First-principles data

double-layer Hg3AsSe4I / r²SCAN+rVV10 / work of separation 0.307 J/m² / shear stiffness 24.8 GPa/nm / gap between the layers' outermost nuclei 1.63 Å
tetragonal MnKF3 (space group I4/mcm) / r²SCAN+U / energy above hull 0.0 meV/atom / density 3.44 g/cm³; vs experiment: MnKF3 (perovskite, Pm-3m): density 3.38 g/cm³ (X-ray density)
Sc2BaSi3O10 (space group P21/m), Si_Sc defect / HSE06 / transition level above valence band (+1/-1) 4.68 eV / transition level below conduction band (+1/-1) 2.16 eV
Pt5B (space group P21/c) / r2SCAN / plasma frequency 5.01 eV / rms Fermi velocity 4.41 ×10⁵ m/s / resistivity times mean free path 9.78 ×10⁻¹⁶ Ω m² / lowest plasma frequency 4.87 eV / highest plasma frequency 5.19 eV / resistivity times mean free path along best axis 9.20 ×10⁻¹⁶ Ω m²
In4NP3 (space group P3m1) / MACE-MPA-0 (machine-learned potential) / energy of formation -0.1 eV/atom
amorphous 91.3HfO2·6.2SiO2·2.6Ta2O5 / r²SCAN+rVV10 (remark: a learned potential made the glass) / Cahill-Pohl minimum thermal conductivity at 300 K 0.90 W/(m K) / Cahill-Pohl minimum thermal conductivity at high temperature 0.99 W/(m K) / longitudinal speed of sound 4.65 km/s / transverse speed of sound 2.41 km/s
magnetite (Fe3O4) (space group Fd-3m), ε_[110] = -1%, uniaxial / MACE-MPA-0 (machine-learned potential) / volume 11 Å³/atom; vs experiment: unstrained Fe3O4 (Fd-3m): volume 10.56 Å³/atom (diffraction)
C4H2N2NiO5S (space group P21) / r²SCAN+rVV10 / energy of formation -0.7 eV/atom
ZrCu2Tl2S4 (space group C2/m), S_Cu (q = 0) defect, pure-element reservoirs, 27-atom supercell / PBEsol / defect formation energy 1.4 eV
ZnS (space group P3m1), N on S's site, site 1b at 1/3 2/3 0.84 / r²SCAN with HSE06 band edges (remark: further charges may be stable) / transition level above valence band (+1/-1) 0.17 eV / transition level below conduction band (+1/-1) 3.21 eV
Rn (space group P63/mmc), P = 3 GPa / PET-MAD-S 1.6+D3(BJ) (machine-learned potential) / lowest optical phonon at the zone centre (negative if imaginary) 32.79 cm⁻¹
Pt6Pd2LaCaB2 (space group P6/mmm) / r2SCAN / states at the Fermi level 0.32 per eV per atom
LaCeCu2Si2 (space group P-6m2), 2 + 2 superlattice / PBEsol / density of states within about 0.4 eV of the Fermi level 1.659 states/eV per atom / spin polarisation near the Fermi level 34.24 % / shear modulus (Hill average) 44.50 GPa / Young's modulus (Hill average) 114.9 GPa / largest spin moment on one atom 0.476 μB / Poisson's ratio (Hill average) 0.291
Cd2CaP2 (space group P-3m1), T = 300 K / r2SCAN / frequency below which heat is carried (50%) 42 cm-1 / frequency below which heat is carried (90%) 98 cm-1
SrZrP2O8 (space group P-1), Sr_i defect / r²SCAN with HSE06 band edges (remark: further charges may be stable) / zero phonon line (hole capture at charge +1) 4.88 eV / relaxation energy (hole capture at charge +1) 1.15 eV / mean phonon energy (hole capture at charge +1) 74 meV / classical barrier to nonradiative capture (hole capture at charge +1) 3.03 eV / emission peak if radiative (hole capture at charge +1) 3.73 eV / emission width at 300 K (hole capture at charge +1) 0.73 eV
LaYCo4 (space group Pmmm) / r2SCAN / nearest neighbours (Co–Co) 2.24 Å / nearest neighbours (Y–Co) 3.08 Å / nearest neighbours (La–Co) 3.09 Å
Ga4CoTh (space group Cmcm) / r2SCAN / interband ε2 (0.5 eV) 63 / interband ε2 (0.75 eV) 46 / interband ε2 (1 eV) 44 / interband ε2 (1.25 eV) 40 / interband ε2 (1.5 eV) 31 / interband ε2 (2 eV) 29
Cs2PbCrBr6 (space group I4/mmm) / r²SCAN+U+rVV10 / energy above hull 34 meV/atom / density 4.77 g/cm³ / formation energy with spin-orbit coupling -1.412 eV/atom
La5PSe4 (space group I4/mmm) / HSE06 (remark: doubtful: it includes the strain energy of another functional's geometry) / energy of formation -2.2 eV/atom
C2H18ZnN2O12S2 (space group P-1), at 1 GPa / G0W0+BSE / binding energy of the lowest direct exciton 1.490 eV / refractive index at 589 nm with excitons 1.589
PtSn2Se6 (space group P-31m), P_Se defect, 1 of 18 replaced / r²SCAN+rVV10 / net spin moment of the cell 1 μB / largest spin moment on one atom 0.334 μB
Sn4InS5 (space group I4/m) / r2SCAN / plasma frequency 2.47 eV / rms Fermi velocity 5.96 ×10⁵ m/s / resistivity times mean free path 49.3 ×10⁻¹⁶ Ω m² / lowest plasma frequency 2.37 eV / highest plasma frequency 2.65 eV / resistivity times mean free path along best axis 40.9 ×10⁻¹⁶ Ω m²
LaIn (space group Cmcm) / r2SCAN / absorption of a small sphere in water (400 to 700 nm) 22 μm²/μm³ / absorption of a small sphere in water (700 to 1350 nm) 5.7 μm²/μm³
Au3AgY2 (space group P4mm) / r2SCAN / elastic constant (C11) 125 GPa / elastic constant (C12) 82.0 GPa / elastic constant (C13) 74.5 GPa / elastic constant (C33) 193 GPa / elastic constant (C44) 27.8 GPa / elastic constant (C66) 70.7 GPa